DFT results

According to r²SCAN, V₃MoMn₂ (P4/mmm, tetragonal) has a size of the Mn NMR quadrupolar coupling C_Q of 13.1 MHz and a highest pure quadrupole resonance frequency of manganese of 3.92 MHz.
At the r²SCAN level, EuMgH4 (Cmc21) shows an opposite-spin valence band edge below the VBM of 2.38 eV and an energy separation between the spin-up and spin-down conduction band minima of 0.34 eV.
At the r²SCAN level, Co₂Sn₁₃ (P1̄, triclinic) shows an avg. Bader vol. (Co) of 15.1 Å³ and an avg. Bader vol. (Sn) of 27.5 Å³.
At the r²SCAN level, scandium at the lanthanum position (Sc_La) in La₃TiBi₅ (P6₃/mcm, hexagonal) (site fraction 1/12) shows a cell parameter a of 9.761 angstrom, a unit-cell parameter c of 6.502 angstrom, a doped-site bond distance d_avg, averaged over the 13 nearest neighbours of 3.549 angstrom and a relative variation of the volume per atom of -1.144 %.
At the r2SCAN+rVV10 with HSE06 band edges level, a bismuth-on-antimony antisite defect (Bi_Sb) in BiSb₃Se₆ (P2₁/m, monoclinic) (Wyckoff position 2e (0.35, 0.25, 0.93), at the chemical potential limit most favorable to the defect) shows a charge-state 0 formation energy (E_F at the VB maximum) of -0.06 eV.
According to r²SCAN, K4Pa3SnO12 (Im-3m) has a volume-specific absorption cross-section σ_abs/V of a small sphere in H₂O (400–700 nm) of 1.0 μm²/μm³ and a volume-specific absorption cross-section σ_abs/V of a small sphere in H₂O (700–1350 nm) of 3.1 μm²/μm³.
According to r2SCAN+U, Rb₂NiF₆ (Fm3̄m, cubic) has an enthalpy of formation of -2.42 eV/atom.
At the r2SCAN+rVV10 with HSE06 band edges level, monolayer GeS on Zn(10-10) (remark: this method failed a lab check: a barrier's change between two contacts, against spectra) shows an n-type Schottky barrier height of 0.892 eV and a p-type Schottky barrier height of 1.51 eV.
According to r²SCAN, TiPd₁₄Cu (P4/mmm, tetragonal) has an imaginary part of the dielectric constant due to interband transitions at 3 eV of 12 and an imaginary part of the dielectric constant due to interband transitions at 5 eV of 5.6.
According to r²SCAN, ε-Hf₃N₂ has a mass density of 13.50 g/cc, a decomposition energy ΔE_d (compound minus competing phases) of -19 meV atom⁻¹, an E_coh per atom of 7.34 eV/atom and a DOS(E_F) of 0.25 per eV per atom.
At the r²SCAN level, HfMnRh₂ (P4/mmm, tetragonal) shows a 5d-projected local density of states at the Fermi level per eV per hafnium atom of 0.17, a 3d-projected local density of states at the Fermi level per eV per manganese atom of 0.16 and a 4d-projected local density of states at the Fermi level per eV per rhodium atom of 0.19.
According to r²SCAN, Sr3Pd2Al (P21/c) has a ⟨q_Bader⟩(Sr) of 1.23 e, a ⟨q_Bader⟩(Pd) of -2.27 e and a ⟨q_Bader⟩(Al) of 0.86 e.
According to a thermal average over PBEsol's bands (fitted to HSE06's, with spin-orbit coupling), CdZn₃Te₄ (I4̄2m, tetragonal) (carriers: electrons) has an electron conductivity effective mass (HSE06) of 0.119 m_0.
According to r2SCAN+U, NbVO₄ (P2/c, monoclinic) has a maximum phonon wavenumber of 819 cm^-1, a highest zone-center longitudinal optical phonon frequency of 806 cm^-1, an arithmetic mean of the phonon frequencies of 384 cm^-1, an equivalent Debye temperature for the first phonon frequency moment of 737 K, a widest phononic band gap of 0 cm^-1 and an energy of zero-point lattice vibrations of 71.4 meV atom⁻¹.
At the r²SCAN level, RhIrPt₂ (P4/nmm, tetragonal) shows a Rh 4d orbital occupancy per atom of 8.2, a centre of gravity of the occupied Rh 4d states with respect to the Fermi energy of -3.08 eV, an Ir 5d orbital occupancy per atom of 7.8, a centre of gravity of the occupied Ir 5d states with respect to the Fermi energy of -3.85 eV, a Pt 5d orbital occupancy per atom of 8.9 and a centre of gravity of the occupied Pt 5d states with respect to the Fermi energy of -3.77 eV.
At the r²SCAN level, Ca₂PdAg (Fm3̄m, cubic) shows a Pd 4d orbital occupancy per atom of 9.7, a centre of gravity of the occupied Pd 4d states with respect to the Fermi energy of -2.78 eV, an Ag 4d orbital occupancy per atom of 9.9 and a centre of gravity of the occupied Ag 4d states with respect to the Fermi energy of -5.28 eV.
According to r²SCAN, the (101) surface plane of BaCe₂FeS₅ (I4/mcm, tetragonal) (top layer half a plane of S, then S, Ce and S, from the bulk band edges) has a surface ionization potential of 4.69 eV.
At the r²SCAN level, the (111) surface of CuSbF6 (Fm-3m) (ending in half a plane of Cu over 3 F) shows a work function φ of 5.57 eV.
According to r2SCAN+U, KV(SO₄)₂ (R3̄, rhombohedral) has a convex hull distance ΔE_hull of 0.0 meV atom⁻¹ and a mass density of 2.97 g/cc.
At the MEAM (force field) level, MoPd8 (I4/mmm) (+0.75% biaxial strain in the (001) plane) shows a strain energy per atom of 0.759 meV atom⁻¹ and a direction-averaged in-plane stress σ_ip (positive for tension) of 1.088 GPa.
According to r²SCAN, MnPd₃Au (C2/c, monoclinic) has an enthalpy of formation of -0.33 eV/atom.
At the HSE level, C₉H₁₀N₂S₂ (P1̄, triclinic) shows a computed E_g (direct) of 3.07 eV and a computed band gap including spin-orbit coupling of 3.07 eV.
According to r2SCAN+rVV10, NaYTeS (R3m) has an enthalpy of formation of -1.83 eV/atom.
At the r²SCAN level, Tl₃AsSe₃ (R3m, rhombohedral) shows a n_o of 3.322 and a n_c of 3.103. Experiment gives Tl3AsSe3 (R3m) a refractive index of 3.419 (at 2056 nm, in the basal plane, 300 K) and a refractive index of 3.248 (at 1553 nm, along c).